Simulation summary

Calculations on Pt3SnSr2 (space group #166) with DFT-r2SCAN yield a closest Pt–Sn contact distance of 2.77 Å and a closest Sr–Pt contact distance of 3.24 Å.

Experimentally, F2Mn (P42/mnm) has an ordered moment of 5.12 μB (for Mn, neutron powder diffraction). With DFT-r2SCAN, we obtain for rutile-type F2Mn a spin magnetic moment of Mn of 4.22 Bohr magnetons.